Calculations on orthorhombic MnFe2N (space group C2221) with r2SCAN meta-GGA yield a largest atomic moment of 2.99 μB, a magnetisation of 0.00 T, a size of the spin polarisation at Fermi level of 0.0 % and a lead of parallel spins over the best other order of -8 meV per magnetic atom.

With DFT (PBE), we obtain for orthorhombic MnRhGe (space group Pnma) a density of 8.66 g/cm³, an energy above competing phases of 33 meV/atom, a cohesive energy of 4.78 eV/atom and a states at Fermi level of 0.43 per eV per atom.

In the lab, MgAg (Pm-3m) shows a bulk modulus of 66 GPa. Calculations on B2 MgAg with DFT (PBEsol) yield a bulk modulus of 73 GPa.

Calculations on orthorhombic ordered Zr0.75Ti0.25Se2 (space group Pmm2) with HSE03 yield a calculated smallest direct gap of 1.084 eV.

Calculations on antifluorite potassium monoxide (space group Fm-3m) with DD-r2SCANH yield an excess of the least direct gap over the band gap by DD-r2SCANH of 0.49 eV.

Calculations on tetragonal ordered In0.5Al0.5N (space group I-42d) with DFT (PBEsol) yield a static dielectric constant of 11.

As measured, LaPt2 (Fd-3m) has a volume of 19.63 Å³/atom (diffraction). With DFT-LDA, we obtain for C15 LaPt2 (space group Fd-3m) a volume of 19 Å³/atom.

With DFT-LDA, we obtain for monoclinic ordered In0.75Ga0.25N (space group Cm) (+2.4% biaxial strain in the (001) plane) a calculated band gap of 0.0 eV.

Calculations on triclinic Th2AsO5F (space group P-1) with r2SCAN meta-GGA yield an electronic permittivity of 3.69.

With linear response in r2SCAN, we obtain for orthorhombic Ba2Sr2Sn3Si (space group Imm2) an electron-phonon coupling λ in r2SCAN of 0.20.

Calculations on trigonal Ca3La2Zn4Te3 (space group P-3m1) with r2SCAN meta-GGA yield a density of 5.18 g/cm³, a cohesive energy of 3.34 eV/atom and a states at Fermi level of 0.424 per eV per atom.

Calculations on Mn4Ni3Pd5 (space group Pmmm) with DFT (PBE) yield a volume of 14 Å³/atom.

With r2SCAN meta-GGA, we obtain for orthorhombic Yb3Ag11 (space group Amm2) a magnetic moment of 0.0 μB/atom.

Calculations on tetragonal Mg2RhAu (space group P4/mmm) with PET-OMAD-S (machine-learned potential) yield a shear modulus (Hill average) of 35.00 GPa, a Young's modulus (Hill average) of 94.81 GPa, a highest zone-centre vibration of the computed cell of 329.5 cm⁻¹, a Poisson's ratio (Hill average) of 0.354, a longitudinal speed of sound in a polycrystal of 4.096 km/s and a transverse speed of sound in a polycrystal of 1.946 km/s.

With r2SCAN meta-GGA, we obtain for tetragonal HoPt2Si2 (space group P4/nmm) a volume of 17 Å³/atom.

Calculations on tetragonal Cd2HgSSe2 (space group I-4m2) with PW91 (remark: doubtful: it includes the strain energy of another functional's geometry) yield a formation energy of -0.5 eV/atom.

With r2SCAN meta-GGA, we obtain for orthorhombic Cr2TaWO8 (space group Cmmm) a density of 7.71 g/cm³ and a cohesive energy of 6.36 eV/atom.

Calculations on a P-for-N substitution (site 1 of 3) in monoclinic ordered Hf0.6Ti0.4N (space group C2/m) (1 in 15) with SevenNet-0 (machine-learned potential) yield a substitution energy of 2.6 eV.

With PBEsol, quasi-harmonic to first order, we obtain for ThSb (space group Fm-3m) a mean linear thermal expansion from 300 to 1000 K by PBEsol of 7.2 10⁻⁶/K, a mean linear thermal expansion at 300 K by PBEsol of 6.9 10⁻⁶/K, a mean Grüneisen parameter at 300 K by PBEsol of 1.35 and a thermal pressure coefficient at 300 K by PBEsol of 1.79 MPa/K.

Calculations on orthorhombic U2OSe2 (space group Pnma) with r2SCAN+rVV10 yield a formation energy of -2.2 eV/atom.

With r2SCAN meta-GGA, we obtain for cubic TiMnIr2 (space group Fm-3m) a magnetic moment of 1.2 μB/atom.

With r2SCAN meta-GGA, we obtain for tetragonal BaTl (space group I4/mmm) a magnetic moment of 0.0 μB/atom.

With r2SCAN+U, we obtain for orthorhombic Li2CoO3 (space group Fdd2) a density of 4.21 g/cm³.

With DFT (PBE), we obtain for monoclinic LaBC8 (space group C2/m) a density of 3.45 g/cm³, an energy above competing phases of 33 meV/atom, a cohesive energy of 7.44 eV/atom and a states at Fermi level of 0.22 per eV per atom.

With PBEsol+DMFT at 600 K with a fixed double counting, paramagnetic, we obtain for monoclinic LiV2S4 (space group C2/m) (double counting: fixed, kelvin: 600) a paramagnet's gap by DMFT of 0.0 eV, a mass enhancement by DMFT of 2.1, an electronic heat capacity coefficient γ by DMFT, per formula unit of 43.0 mJ/(mol K²), a paramagnet's largest lasting local moment along one axis by DMFT of 1.0 μB and a largest instantaneous local moment along one axis by DMFT of 2.00 μB.

With r2SCAN meta-GGA, we obtain for tetragonal SmRh2Ga7 (space group I4/mmm) a density of 7.76 g/cm³, an energy above competing phases of 80 meV/atom and a states at Fermi level of 0.49 per eV per atom.

With r2SCAN+D4, we obtain for tetragonal ordered W0.5Mo0.5O3 (space group P4mm) a hole mass in the lightest direction of 1.10 mₑ and a holes' distance to the next band at their edge of 0.07 eV.

Calculations on triclinic Er4Hf3O12 (space group P-1) with HSE06 hybrid DFT (remark: 4f levels left out) yield a calculated least direct gap of 6.29 eV.

When BiSe (P-3m1) is measured, the density is 7.98 g/cm³. With r2SCAN+rVV10, we obtain for orthorhombic bismuth monoselenide (space group Pnnm) a density of 7.91 g/cm³, an energy above competing phases of 109 meV/atom, a cohesive energy of 2.88 eV/atom and a states at Fermi level of 0.09 per eV per atom.

Calculations on cubic ReBe5 (space group F-43m) with r2SCAN meta-GGA yield a calculated band gap of 0.0 eV.

With GFN1-xTB (tight binding), we obtain for cubic beryllium telluride (space group F-43m) (-0.5% uniaxial strain along [111]) an energy relative to the unstrained cell of 0.286 meV/atom and a uniaxial stress, positive in tension of -0.875 GPa.

With r2SCAN meta-GGA, we obtain for rhombohedral PbZnF6 (space group R-3) an electronic permittivity of 2.69, a lowest optical vibration at Γ of 119 cm⁻¹ and a highest vibration at Γ, with the longitudinal shift of 561 cm⁻¹.